SnSb2Te4 [R-3m], (0001) biaxial strain, ε = +1.2% by r²SCAN+rVV10 → average volume per atom 32.9 Å³ per atom; vs experimental value: unstrained SnSb2Te4 (R-3m): volume = 31.94 Å³/atom (diffraction)
InCu2YBa2O7 [P4/mmm] by r²SCAN+U → average volume per atom 14.2 Å³ per atom
AlZn3 [P4/mmm] by DFT-r2SCAN → average volume per atom 14.8 Å³ per atom
Au4ZrS4 [I-42m] by DFT-HSE06 → average volume per atom 22.9 Å³ per atom